Crystal	Space group	Case	Theory	Result	measured
hexagonal close-packed Ru	-	-	DFT (PBEsol)	lowest ω_opt(Γ) (< 0 if imaginary) 196.2 cm^-1; average linear CTE at 300 K 5.825 ppm/°C; linear thermal expansion coefficient perpendicular to the c axis at 300 K 5.247 ppm/°C; α_c at 300 K 6.982 ppm/°C; Grüneisen γ(300 K) 2.089; C_p(300 K) 23.78 J/(mol K)	linear thermal expansion coefficient = 6.4 10⁻⁶/K (298 K), linear thermal expansion coefficient = 6.7 10⁻⁶/K (hcp, in the basal plane, 300 K), linear thermal expansion coefficient = 8.8 10⁻⁶/K (hexagonal, along c, 323 K), heat capacity = 24.1 J/(mol K) (293 K)
antifluorite Mg2Sn	Fm-3m	-	DFT (PBEsol)	lowest ω_opt(Γ) (< 0 if imaginary) 190.6 cm^-1; average linear CTE at 300 K 16.11 ppm/°C; Grüneisen γ(300 K) 1.383; C_p(300 K) 72.36 J/(mol K); entropy S at T = 298.15 K 103.11 J/(mol K)	linear thermal expansion coefficient = 15 10⁻⁶/K (293 K), Grüneisen parameter = 1.27 (high-temperature value, thermal expansion), heat capacity = 72.5 J/(mol K) (300 K), standard entropy = 101.5 J/(mol K) (298 K)
LiPdAl2	Fm-3m	-	DFT (PBEsol)	lowest ω_opt(Γ) (< 0 if imaginary) 198.5 cm^-1; average linear CTE at 300 K 13.31 ppm/°C; Grüneisen γ(300 K) 1.747; C_p(300 K) 88.72 J/(mol K); entropy S at T = 298.15 K 98.12 J/(mol K)	-
cubic BaF2	-	at 8 GPa	PET-OMAD-S (machine-learned potential)	lowest ω_opt(Γ) (< 0 if imaginary) 227.6 cm^-1; average linear CTE at 300 K 9.035 ppm/°C; Grüneisen γ(300 K) 1.232; C_p(300 K) 68.64 J/(mol K); entropy S at T = 298.15 K 87.12 J/(mol K)	BaF2 (Fm-3m) at ambient pressure: Grüneisen parameter = 1.61 (from thermal expansion, bulk modulus and specific heat, thermoelastic data), heat capacity = 71.1 J/(mol K) (300.7 K), standard entropy = 96 J/(mol K) (298 K)
half-Heusler MgAgSb	-	at 3 GPa	PET-OMAD-S (machine-learned potential)	lowest ω_opt(Γ) (< 0 if imaginary) 146.2 cm^-1; average linear CTE at 300 K 17.11 ppm/°C; Grüneisen γ(300 K) 2.135; C_p(300 K) 73.92 J/(mol K); entropy S at T = 298.15 K 115.83 J/(mol K)	MgAgSb (F-43m) at ambient pressure: linear thermal expansion coefficient = 21 10⁻⁶/K (300 to 693 K, high-temperature powder X-ray diffraction)
wurtzite HgS	-	-	DFT (PBEsol)	lowest ω_opt(Γ) (< 0 if imaginary) 24.67 cm^-1; α_c at 300 K 7.241 ppm/°C; Grüneisen γ(300 K) 0.354; C_p(300 K) 47.04 J/(mol K); entropy S at T = 298.15 K 87.68 J/(mol K)	HgS (P3121): heat capacity = 48.4 J/(mol K) (298.15 K, evaluated compilation); HgS (cinnabar, P3121): linear thermal expansion coefficient = 21.5 10⁻⁶/K (along c, 313 K); HgS (phase not stated): standard entropy = 82.4 J/(mol K) (298 K)